Computed values

CdMnTe2 in Cm, +1% biaxial strain in the (001) plane by DFT (r2SCAN) -> directional harmonic mean hole mass ⟨1/m_h*⟩⁻¹ 0.375 m0, largest on-site spin moment 4.391 Bohr magnetons, strain energy 1.369 meV per atom, average in-plane normal stress (+ tensile, − compressive) 0.630 GPa
Mg2MnIBr5 in Cm, AFM, alternating (010) planes by r²SCAN+rVV10 -> D_calc 4.143 g/cm³, nearest-neighbor distance averaged over all atoms 2.684 Å
LiAg2PuO4 in P2/m by r²SCAN+U -> average net Bader charge per Li atom 0.91 e, average net Bader charge per Ag atom 0.53 e, average net Bader charge per Pu atom 2.54 e, average net Bader charge per O atom -1.13 e
La4O in Pm-3m, -2.4% biaxial (110) strain at constant perpendicular cell length by WC -> calculated band gap 0.00 eV
Nb in Fddd, +1.5% biaxial strain parallel to (010) by hybrid DFT (HSE06) -> lowest zone-centre optic mode frequency (negative when imaginary) 52.44 cm⁻¹
Fe3CoAl4 in P4/mmm by DFT (r2SCAN) (remark: metallic, and in good metals electrons carry most of the heat) -> bulk/shear modulus ratio 1.47, longitudinal acoustic velocity 7.00 km/s, shear sound velocity 4.18 km/s, Debye sound velocity v_D 4.63 km/s, Θ_D 597 K, minimum lattice thermal conductivity κ_min 1.6 W/(m K)
RbNaPuF6 in P-31c by r²SCAN+U -> site-projected magnetic moment of Pu 3.51 Bohr magnetons
PtPdLiGa in P4mm by DFT-PBEsol -> mean density of states in a window of roughly ±0.2 eV centred on E_F 0.284 states/eV per atom, mean carrier speed at the Fermi energy 6.796 10⁵ m/s
Rb2CeTe3 in C2/m by r²SCAN+rVV10 shifted to the HSE06 gap -> real part of the refractive index for E ∥ b at 589 nm 2.39, principal refractive index at 589 nm (5° from a) 2.50, index of refraction at 589 nm almost perpendicular to the ab-plane 2.59
cubic CaSiO3 perovskite in Pm-3m by AFQMC -> volume per atom 9.1 Å3/atom; vs lab value: CaSiO3 (P-1): volume = 13.26 Å³/atom (diffraction)
ordered Hf0.5Ti0.5O2 in I41/a, substitutional Al impurity at the Hf site by r²SCAN with HSE06 band edges -> (0/-1) level relative to the valence band maximum 0.88 eV, (0/-1) level's depth below the conduction band minimum 4.09 eV
Ti2Pd9Bi in P4/mmm by DFT (r2SCAN) -> free-carrier plasma frequency 2.46 eV, Fermi-surface rms average of v_F 2.87 ×10⁵ m/s, ρ_0λ product 26.4 ×10⁻¹⁶ Ω m², minimum unscreened plasma frequency 1.78 eV, maximum plasma frequency 2.74 eV, ρλ product along the best axis 21.5 ×10⁻¹⁶ Ω m²
Ca3BCNCl2 in Pnma, evaluated at temperature T = 300 K by DFT (r2SCAN) -> a-axis lattice thermal conductivity of a single 100 nm grain 1.4 W/(m K), phonon thermal conductivity in the b direction inside one 100 nm grain 4.9 W/(m K), lattice thermal conductivity κ_L of an individual 100 nm crystallite along the c axis 1.9 W/(m K)
Cd3BeS4 in I-42m, antisite S on the Cd sublattice, 2a site (0, 0, 0), most favorable growth conditions for the defect by r²SCAN with HSE06 band edges (remark: further charges may be stable) -> formation energy with the Fermi level at midgap 1.71 eV
Cd4ZnSTe4 in R3m, -0.5% biaxial strain parallel to (11-20) by PET-MAD-S 1.6 (machine-learned potential) -> lowest zone-centre optic mode frequency (negative when imaginary) 19.04 cm⁻¹
Gd7Ti8O26 in P1 by r²SCAN+U -> 300 K effective density of valence-band states N_V 6.4e+20 cm^-3, splitting between the top valence band and the next same-spin band 2.05 eV, energy distance to the opposite-spin VBM 2.19 eV
HfTiCuZn in F-43m by DFT (r2SCAN) -> magnetization M 0.00 Bohr magnetons per atom
β-Ta2N(0001) grown on cubic Na2Se(111) by r²SCAN+rVV10 -> d_min (film–substrate) 2.51 Å, interface dipole 2.85 eV
antifluorite Li2O, +4.5% strain applied along the [001] axis by DFT (r2SCAN) -> lowest zone-centre optic mode frequency (negative when imaginary) 425.4 cm⁻¹, mean electronic dielectric constant ε_∞ 2.746, mean long-wavelength refractive index 1.657, refractive index difference n_e − n_o -0.002; vs lab value: unstrained Li2O (Fm-3m): electronic permittivity = 2.68 (infrared reflectivity); unstrained Li2O (antifluorite (C1), Fm-3m): refractive index = 1.644 (at 589 nm)
Sc2H in Pna21 by DFT (r2SCAN) -> free-carrier plasma frequency 2.41 eV, Fermi-surface rms average of v_F 2.51 ×10⁵ m/s, ρ_0λ product 22.5 ×10⁻¹⁶ Ω m², minimum unscreened plasma frequency 2.05 eV, maximum plasma frequency 2.68 eV, ρλ product along the best axis 16.2 ×10⁻¹⁶ Ω m²
MgYAlSi2 in P3m1 by DFT-PBEsol -> lowest zone-centre optic mode frequency (negative when imaginary) 159.4 cm⁻¹
Rh2IrInB in P4/mmm by DFT (r2SCAN) -> formation enthalpy -0.35 eV atom⁻¹
phenakite-type Li2BeF4 by DFT (r2SCAN) -> largest phonon frequency in the Brillouin zone 920 cm⁻¹, highest zone-center longitudinal optical phonon frequency 920 cm⁻¹, arithmetic mean of the phonon frequencies 401 cm⁻¹, T_D derived from the average phonon frequency 768 K, largest gap in the phonon spectrum 134 cm⁻¹, ZPE 74.5 meV per atom
In5Al in Cm by DFT (r2SCAN) -> ρλ along the worst axis 11.6 ×10⁻¹⁶ Ω m²